Measured properties

[lab-measured] Nd (β (bcc), Im-3m, 2 atoms per cell, above 863 °C): cell volume V = 70.44 Å³, or 35.22 Å³ per atom
[lab-measured] Pu2C3 (cubic, I-43d, Z = 8, carbon-deficient): cell volume V = 537.7 Å³, or 13.44 Å³ per atom
[lab-measured] CaTi2O4 (Cmcm, Z = 4, diffraction): cell volume V = 304.3 Å³, or 10.87 Å³ per atom
[lab-measured] Yb3Ge8 (P-1, 22 atoms per cell, diffraction): cell volume V = 464.3 Å³, or 21.10 Å³ per atom